{"compound": "AuSr2GeSi2", "space_group": "Fmmm", "method": "r²SCAN", "hull distance [meV per atom]": 0.0, "cohesion energy [eV/atom]": 4.07, "density of states at the Fermi level [per eV per atom]": 0.11, "unenhanced Sommerfeld coefficient γ [mJ/(mol K²)]": 1.62, "density ρ [g/cm^3]": 5.77, "SOC-corrected formation energy [eV/atom]": -0.714}
{"compound": "Gd2O3", "space_group": "R-3c", "method": "r²SCAN", "vibrational entropy at 50 K [J/(mol K)]": 10.5, "vibrational entropy at 100 K [J/(mol K)]": 34.5, "vibrational entropy at 200 K [J/(mol K)]": 83.0, "vibrational entropy at 298 K [J/(mol K)]": 121.5, "vibrational entropy at 600 K [J/(mol K)]": 201.0, "vibrational entropy at 1000 K [J/(mol K)]": 263.0, "measured": "Gd2O3 (Ia-3): standard entropy 150.6 J/(mol K) (298.15 K, low-temperature calorimetry)"}
{"compound": "melt-quenched amorphous HfO2-La2O3 (molar ratio 92.5:7.5)", "method": "r²SCAN+rVV10", "remark": "a learned potential made the glass", "vibrational entropy at 300 K [k_B per atom]": 2.54, "zero-point energy [meV per atom]": 65.3}
{"compound": "AlB", "space_group": "R-3m", "method": "r²SCAN", "frequency of the lowest Γ-point optical mode (negative values denote imaginary frequencies) [1/cm]": 180.0, "average linear thermal expansion coefficient at 300 K [ppm/K]": 11.24, "linear thermal expansion coefficient perpendicular to the c axis at 300 K [ppm/K]": 7.933, "c-axis coefficient of thermal expansion (CTE) at 300 K [ppm/K]": 17.85, "heat-capacity-weighted average of the mode Grüneisen parameters at 300 K": 1.759, "C_p at 300 K [J/(mol K)]": 36.34}